Calculated properties

Crystal	Symmetry	System	measured	Method	Remark	Result
Ga₄GeSb₂Te	No. 121	(102) surface plane	-	r2SCAN+rVV10	-	surface electron affinity (semilocal DFT) 4.15 eV; surface ionization potential (semilocal DFT) 4.72 eV
Sn₃Ta₂S₆Se₄	No. 156	-	-	r2SCAN+rVV10	-	crystal density 5.955 g/cm3; average nearest-neighbor distance 2.567 Å; a-axis length 3.608 Å; unit-cell edge length c 30.33 Å; mean Ta-site bond distance (CN = 6) 2.567 Å
Pd₂Ge in contact with N-terminated diamond (001)	-	-	-	r²SCAN	-	interface energy 4.29 J/m2
In₄Pd₄Ba₃	No. 71	-	-	r²SCAN	-	Ba 5p orbital occupancy per atom 5.9; occupied Ba 5p band center relative to the Fermi level -13.67 eV; Pd 4d orbital occupancy per atom 9.5; occupied Pd 4d band center relative to the Fermi level -2.76 eV; In 5s orbital occupancy per atom 1.3; occupied In 5s band center relative to the Fermi level -5.38 eV
SrCaSn	Pnma	electrons	-	HSE06+SOC	-	peak relaxation-time-normalized power factor at 300 K 8.8 ×10¹⁰ W/(m K² s); peak relaxation-time-normalized power factor at 600 K 27 ×10¹⁰ W/(m K² s); peak relaxation-time-normalized power factor at 900 K 48 ×10¹⁰ W/(m K² s)
Nb₄SiC₃ MAX phase	-	-	-	PBEsol+DMFT at 600 K with a fixed double counting	-	minimum of the magnetic-ion character at the VBM and at the CBM (DMFT, 0 if gapless or if the gap is set by a wide band) 0.00 %
GaMgAg₂Te₄	No. 82	-	-	r2SCAN+rVV10	-	Te-site field-gradient asymmetry parameter 0.40
Rh₇Ru₅	No. 65	-	-	r2SCAN+rVV10	-	volume 13.5 Å³ per atom
ReTeS	F-43m	-	-	r²SCAN	-	mean phonon frequency 214 cm^-1; first-moment Debye temperature 410 K; maximum phonon gap width Δω_max 112 cm^-1; phonon zero-point energy EZP 39.7 meV atom⁻¹; mass-specific isochoric heat capacity at 298 K 0.194 J/(g K)
PdIr2F9	P321	-	-	HSE	-	calculated bandgap energy 0.49 eV
L21 InAg₂La	-	-	-	r²SCAN	-	wavelength of the reflectance dip 450 nm; dip reflectance 35 %
BiBaO₂F	No. 11	-	-	r²SCAN	-	magnitude of the Bi quadrupole coupling constant 615 MHz; Bi NQR frequency ν_NQR (highest line) 97.9 MHz; principal component of the electric field gradient at the fluorine site -0.34 ×10²¹ V/m²; F-site field-gradient asymmetry parameter 0.87
VAgF₆	No. 12	-	-	GGA-PBEsol	-	softest optical mode frequency at q = 0 (negative if unstable) -35.04 cm^-1
MoMg₃N₄	No. 31	point defect V_N, on the 4b lattice site at 0.23, 0.68, 0.6	-	r2SCAN with HSE06 band edges	further charges may be stable	free-to-bound emission linewidth at 300 K (hole capture in charge state 0) 0.54 eV
MnCa₃N₃	No. 176	-	-	r2SCAN+SOC	-	orbital moment of Mn for c-axis magnetisation -0.003 Bohr magnetons
Ni2TaIn	P4/mmm	-	-	r²SCAN	-	heat of formation -0.18 eV/atom
B1 strontium telluride	-	-	smallest direct gap = 3.6 eV (optical spectroscopy)	r²SCAN	-	r2SCAN gap without SOC 2.12 eV
HgCd2S3	Cc	(010) surface, ending in HgCdS2 over Cd2S2, from the bulk band edges	-	HSE	-	E_vac − E_CBM 5.06 eV
Ni3Zn	Pmmn	-	-	r²SCAN	-	L* 85; CIELAB red-green coordinate a* 0.00; b* value 5; C* (CIELAB color) 5
PdGeBi	No. 12	-	-	r²SCAN	-	volume 22.4 Å³ per atom
ZrTaMn2Ir2Al2	P-4m2	-	-	r²SCAN	-	wavelength of the reflectance dip 430 nm; dip reflectance 42 %
Rb₂P₃ (111) (Fmmm)/antimony telluride (0001) (R3̄m)	-	-	-	r2SCAN+rVV10	-	work of separation W_sep 0.31 J/m2; d_min (film–substrate) 3.43 Å; interface dipole (ID) -1.62 eV
Cd₂NaCsP₂	No. 164	-	-	GGA-PBEsol	-	heat of formation -0.31 eV/atom
ZrSr₂F₈	No. 121	-	-	r²SCAN	-	m*_DOS (electrons) 5.7 m_e; electron effective density of states (Nc) at 300 K 3.5e+20 cm^-3; CB1–CB2 separation 0.53 eV; hole mass 7.2 m_e; mh* (DOS) 16 m_e; valence band effective density of states Nv at 300 K 1.6e+21 cm^-3
Cs4Mg3H10	Cmce	-	-	r²SCAN	-	band center of the strongest IR absorption 704 cm^-1; integrated intensity of the strongest infrared absorption band 4683 km/mol; ΣI_IR 28764 km/mol; max. polar LO freq. 1265 cm^-1
PuRbSiS₄	No. 2	-	-	r2SCAN+rVV10	-	average Bader volume per Rb atom 28.0 Å3; average Bader volume per Pu atom 20.4 Å3; average Bader volume per Si atom 5.4 Å3; average Bader volume per S atom 31.5 Å3
Bi₂MnO₆	No. 162	in the unit cell of MgBi₂O₆	-	HSE	-	calculated bandgap energy 0.00 eV
LiBF4·H2O	Pnna	-	-	r²SCAN	-	m*_DOS (electrons) 0.66 m_e; electron effective density of states (Nc) at 300 K 1.3e+19 cm^-3; CB1–CB2 separation 0.57 eV; hole mass 23 m_e; mh* (DOS) 16 m_e; valence band effective density of states Nv at 300 K 1.7e+21 cm^-3
Al₅Cu₃NiPt	No. 99	-	-	MACE-MPA-0 (machine-learned potential)	-	volume 13.2 Å³ per atom
RhCoHfSc	No. 216	-	-	r²SCAN	-	magnitude of the Hf spin magnetic moment with spin-orbit coupling 0.15 Bohr magnetons; magnitude of the Co spin magnetic moment with spin-orbit coupling 1.45 Bohr magnetons; magnitude of the Rh spin magnetic moment with spin-orbit coupling 0.30 Bohr magnetons; total spin mag. moment incl. SO coupling 1.04 μB per formula unit
Al₂Au₅Y	No. 139	in the unit cell of YPd₅Al₂	-	r²SCAN	-	density of electronic states g(E) within roughly 0.2 eV on either side of the Fermi level 0.367 states/eV per atom
BeSiAsP	No. 9	point defect Al_Si, defect formation energy minimized over growth conditions	-	r2SCAN with HSE06 band edges	-	E_form (EF at midgap) 0.24 eV